Computed values

F-43m AlSb(110) on P-4m2 Ga2AsP(112) [zincblende (110)] by r2SCAN+rVV10 with HSE06 band edges → valence band offset (AlSb relative to Ga2AsP) 0.10 eV, conduction band offset (AlSb relative to Ga2AsP) -0.11 eV
(NH4)2CuF4·2H2O [C2/c] by HSE06 → calculated band-gap energy 4.97 eV
Pd6BBi2 [Fm-3m], (111) surface, 14.5 Å film by vdW-DF (remark: doubtful) → DOS near EF (about ±0.2 eV) 0.492 states/eV per atom
Co(C4H6N8)(N3)2 [P-1, no. 2] by r2SCAN+rVV10 → energy per unit area required to peel a layer from the bulk 22.1 meV Å⁻², energy per atom required to isolate a layer from the bulk 55 meV/atom, ionisation energy of the monolayer 4.49 eV, E_vac − E_CBM (monolayer) 3.28 eV
LiGaSi [F-43m] by HSE06 → high-frequency dielectric constant 16.5, refraction index 4.06, birefringence Δn 0.000, normal-incidence reflectance below the band gap 0.366, clamped-ion polarisability 9.90 Å³ per formula unit
IrCuAu [P4/nmm], 193Ir Mössbauer spectrum by r2SCAN → Ir isomer shift relative to Ir metal 0.07 mm/s
N7P4Rb [Pnma, no. 62] by r2SCAN → root-mean-square displacement of Rb along one axis at 0 K 0.046 angstrom, root-mean-square displacement of P along one axis at 0 K 0.037 angstrom, root-mean-square displacement of N along one axis at 0 K 0.053 angstrom
MgCrO4 [Cmcm] by r2SCAN → heat capacity per unit mass at constant volume and 298 K 0.750 kJ/(kg K)
Ag2NiPd9 [P4/mmm, no. 123], -1% biaxial strain in the (001) plane by PBEsol+SOC (remark: doubtful: the k-mesh, or the interpolation on it, may be too coarse) → magnetic moment 0.12 Bohr magnetons per atom
C6H18Cl4P2W [P21/c] by r2SCAN+rVV10 → main component Vzz of the EFG tensor at W -44.0 ×10²¹ V/m², asymmetry parameter η of the W EFG tensor 0.09, main component Vzz of the EFG tensor at P -7.69 ×10²¹ V/m², asymmetry parameter η of the P EFG tensor 0.02
ilmenite-type CdO3Sn by r2SCAN → K/μ 3.08, longitudinal sound velocity vL 5.53 km s⁻¹, S-wave velocity VS 2.63 km s⁻¹, average elastic wave velocity vm 2.96 km s⁻¹, Debye temperature 375 K, amorphous limit of the lattice thermal conductivity 1.1 W/(m K); vs experiment: CdO3Sn (perovskite structure, Pnma): longitudinal speed of sound 6.33 km/s (polycrystal), transverse speed of sound 3.38 km/s (polycrystal)
CdInPdRu [F-43m, no. 216] by r2SCAN → ρ 10.84 g/cm³, average nearest-neighbor distance 2.786 angstrom, lattice constant a 6.434 angstrom, average distance from the Cd site to its 8 nearest neighbors 2.786 angstrom
K6AlTe4Cl [P63mc] by r2SCAN+rVV10 → 3p-projected electron count per K site in the occupied bands 6.0, K 3p-band center vs. VBM (occupied states) -13.43 eV, 3p-projected electron count per Al site in the occupied bands 1.9, 5s-projected electron count per Te site in the occupied bands 1.7, Te 5s-band center vs. VBM (occupied states) -9.50 eV, 5p-projected electron count per Te site in the occupied bands 5.0
La3Ni2Si2N3 [I4/mmm] by r2SCAN → E_form -1.27 eV atom⁻¹
NiRhPdGa [F-43m], +2% biaxial strain in the (001) plane by PBEsol+DMFT → maximum PM-phase persistent d-shell moment 0.723 μB, instantaneous d-shell moment (maximum over sites) 1.167 μB
YNbNi [Pmmn] by r2SCAN → interband part of Im ε(ω) at a photon energy of 0.5 eV 70, interband part of Im ε(ω) at a photon energy of 0.75 eV 55, interband part of Im ε(ω) at a photon energy of 1 eV 60, interband part of Im ε(ω) at a photon energy of 1.25 eV 44, interband part of Im ε(ω) at a photon energy of 1.5 eV 33, interband part of Im ε(ω) at a photon energy of 2 eV 22
Mg2ZnAs2 [P3m1] by r2SCAN → magnetic moment 0.00 Bohr magnetons per atom
GaAlSb2 [P-4m2], Al vacancy by r2SCAN+rVV10 with HSE06 band edges → E(−2/−1) - E_VBM 0.34 eV, E_CBM - E(−2/−1) 0.76 eV, E(−3/−2) - E_VBM 0.64 eV, E_CBM - E(−3/−2) 0.46 eV
BaCa2Cu3O9SrTl [Pm, no. 6] by HSE06 → calculated band-gap energy 0.00 eV
AlSiO3(OH) [P21/c], at 600 K by r2SCAN → lattice thermal conductivity (kL) 7.7 W/(m K), isotope-pure lattice thermal conductivity (LTC) 7.7 W/(m K), lattice thermal conductivity at a crystallite size of 100 nm 6.7 W/(m K), phonon thermal diffusivity 1.8 mm²/s, isochoric volumetric heat capacity 4.29 MJ/(m³ K), mode-heat-capacity-weighted average anharmonic linewidth as a percentage of frequency 2.6
Ti5Co4Au [P4/mmm] by r2SCAN → position of the reflectivity dip 620 nm, reflectivity at the dip 45 %
Ga2RaTe4 [I422, no. 97] by r2SCAN+rVV10 → average volume per atom 36.3 Å³/atom
Sc5Si6 [Cmmm, no. 65] by r2SCAN → nearest-neighbour Si–Si distance 2.27 angstrom, shortest Sc–Si distance 2.72 angstrom
wurtz-stannite AgCd2GaS4, -3.6% uniaxial strain along [001], other dimensions held by HSE12s → calculated band-gap energy 2.52 eV; vs experiment: unstrained AgCd2GaS4 (orthorhombic, Pmn21): optical gap 2.15 eV (300 K)
Sb2SeTe2 [C2/m, no. 12] by r2SCAN0 → calculated band-gap energy 0.89 eV; vs experiment: Sb2SeTe2 (alloy, R-3m): band gap 0.42 eV (98 K, FTIR)
glassy Ta–Ga–Nb–O (22.6 at.% Ta, 3.9 at.% Ga, 3.3 at.% Nb and 70.3 at.% O) by r2SCAN+rVV10 (remark: a learned potential made the glass) → mass density 6.881 g/cm³, elastic modulus 85.128 GPa, average cation coordination number 5.506, mean bond distance 1.949 angstrom, ΔEf -2.897 eV atom⁻¹
Cs3US4 [Cmmm] by r2SCAN+rVV10 → average electron effective mass 13.00 m₀
Ba2InRh2 [C2/c, no. 15] by r2SCAN → incompressibility 54 GPa
Co2La5 [C2/c, no. 15], (001)-oriented surface, Co termination above La by r2SCAN → surface energy γ 0.89 J/m^2
orthorhombic CaHfO3 [Pnma], electrons by HSE06 + SOC → maximum power factor divided by relaxation time at 300 K with a Seebeck coefficient magnitude of at least 100 μV/K 6.1 ×10¹⁰ W/(m K² s)
B2 TbMg(110)/monoclinic Y2SiO5(20-1) interface by r2SCAN+rVV10 → closest atomic contact across the interface 2.23 angstrom, interfacial dipole 1.48 eV
B2CrFeO6 [R-3, no. 148] by r2SCAN+U → incompressibility 205 GPa